Q: What does r2SCAN give for Cu$_{2}$HoLiCl$_{6}$ [Pmn2$_{1}$]?
A: The ρ is 3.61 g/cm³ and the E$_{hull}$ (compound itself excluded from the hull) is 40 meV atom⁻¹.

Q: What does r2SCAN give for Pb$_{2}$Mg$_{2}$Ba [I4/mmm]?
A: The total solar absorptance of a smooth, flat surface is 48 %, the plasmonic figure of merit −ε′/ε″ at 532 nm is 0.00, the spectral reflectance at 532 nm is 53 %, the T$_{vis}$ (daylight, 10 nm thick film) is 24 % and the absolute reflectance anisotropy between polarizations at 532 nm is 11 points.

Q: What does MACE-MPA-0 (machine-learned potential) give for ZnGeN2 [R-3m] (+1% biaxial strain in the (0001) plane, other dimensions held)?
A: The ΔE vs. the undeformed cell is 2.956 meV atom⁻¹ and the mean in-plane stress (negative in compression) is 4.628 GPa.

Task: estimate the r2SCAN result for SnInNa [P3$_{1}$12] (without spin polarization).
Answer: volume 28.2 Å³/atom

Q: What does r2SCAN give for Mn$_{2}$O$_{3}$ [C2/c]?
A: The site magnetic moment (max.) is 3.22 μ_B and the saturation magnetization is 0.00 T.
Experimentally, Mn2O3 (Pbca) has an ordered moment of 4.2 μB (for Mn, 2 K, neutron powder diffraction).

Q: What does r2SCAN give for NaCu2Ge2 [I4/mmm]?
A: The ρ is 5.75 g/cm³, the E$_{hull}$ (compound itself excluded from the hull) is 40 meV atom⁻¹, the cohesive energy per atom is 3.37 eV atom⁻¹ and the DOS(E$_{F}$) is 0.40 per eV per atom.

Q: What does PBEsol give for rutile SnO$_{2}$ (under an applied pressure of 1.5 GPa)?
A: The volume is 12.1 Å³/atom.
Experiment gives SnO2 (P42/mnm) at ambient pressure a volume of 11.91 Å³/atom (diffraction).

Task: estimate the r2SCAN result for SnO [Fm-3].
Answer: ρ 3.31 g/cm³, E$_{hull}$ (compound itself excluded from the hull) 196 meV atom⁻¹ and cohesive energy per atom 4.26 eV atom⁻¹
In the lab, SnO (tetragonal, P4/nmm) shows a density of 6.45 g/cm³ (298 K) and a cohesive energy of 4.3188 eV per atom (0 K).

Task: estimate the HSE06 result for CuPt-ordered In2AsP [R3m].
Answer: calculated band gap E$_{g}$ 0.83 eV

Q: What does r2SCAN give for RhBi [Pnma]?
A: The volume is 21.0 Å³/atom.
In experiments on RhBi (P63/mmc), the volume is 20.55 Å³/atom (diffraction).

Task: estimate the r2SCAN+rVV10 result for EuSO$_{4}$ [I-4].
Answer: site magnetic moment (max.) 6.84 μ_B, saturation magnetization 1.10 T and energetic preference for ferromagnetism over the lowest-lying alternative ordering 1 meV per magnetic atom

Q: What does PBE give for the (101) surface of La5Tl2 [I4/mmm]?
A: The surface formation energy is 0.76 J/m^2.

Task: estimate the PBEsol result for an isolated sheet of WNbS$_{2}$Se$_{2}$ (uniaxial strain of -1% parallel to the shortest primitive vector).
Answer: DOS near E$_{F}$ (about ±0.2 eV) 0.546 states/eV per atom, ΔE vs. the undeformed cell 1.230 meV atom⁻¹ and uniaxial membrane stress (negative in compression) -1.169 N/m

Task: estimate the LDA result for an isolated sheet of ordered Sn$_{0.5}$Ge$_{0.5}$S [Pmc2$_{1}$] (4-layer stack).
Answer: cleavage energy 0.58 J/m^2

Q: What does r2SCAN+rVV10, from the optical spectrum give for ZnLuSi [P-6m2]?
A: The plasma frequency ω$_{p}$ of the free electrons is 4.96 eV.

Task: estimate the PBE result for IrMgLi$_{2}$ [Fm-3m].
Answer: enthalpy of formation -0.09 eV atom⁻¹

Task: estimate the PET-MAD-S 1.6 (machine-learned potential) result for PtRu$_{2}$W [Fm-3m].
Answer: volume 14.7 Å³/atom

Task: estimate the r2SCAN result for TaScPb$_{2}$O$_{6}$ [P4/mmm].
Answer: unit-cell edge length a 4.056 Å, cell parameter along the c axis 8.197 Å, ρ 9.065 g/cm³, average nearest-neighbor distance ⟨d$_{NN}$⟩ 2.145 Å, d$_{min}$(Pb–first shell) 2.713 Å and first-shell Pb bond distance (max.) 3.064 Å

Q: What does r2SCAN+U give for Pd$_{2}$MnLiO$_{6}$ [C2/m]?
A: The ρ is 5.42 g/cm³ and the DOS(E$_{F}$) is 0.29 per eV per atom.

Task: estimate the r2SCAN, from the optical spectrum result for IrCu$_{2}$Cl$_{6}$ [R-3].
Answer: plasma frequency ω$_{p}$ of the free electrons 1.34 eV

Task: estimate the r2SCAN result for Ga$_{5}$Si$_{11}$As$_{4}$ [Pm].
Answer: volume 21.3 Å³/atom

Task: estimate the GW (G0W0 from PBE) result for ordered In$_{0.5}$Al$_{0.5}$P [P3m1] ((0001)-plane biaxial strain: +1.6%).
Answer: calculated direct band gap 2.176 eV
In experiments on In0.5Al0.5P (alloy, F-43m), the smallest direct gap is 2.61 eV (film, 6e+17 carriers per cm³, p-type cladding layer in laser structure, photoreflectance).

Task: estimate the r2SCAN result for Be7GeN6 [R-3m] (window: 100 350).
Answer: strongest IR peak position (100–350 cm⁻¹) 246 cm-1, integrated molar absorption coefficient of the strongest IR line from 100 to 350 cm⁻¹ 1785 km/mol per formula unit, total IR intensity per unit volume between 100 and 350 cm⁻¹ 19.97 km/mol per Å³, fraction of the full-spectrum IR intensity in the strongest line between 100 and 350 cm⁻¹ 11 % and highest Γ-point phonon frequency without LO–TO splitting 1009 cm-1

Task: estimate the r2SCAN result for TcPtB [R-3m].
Answer: enthalpy of formation -0.30 eV atom⁻¹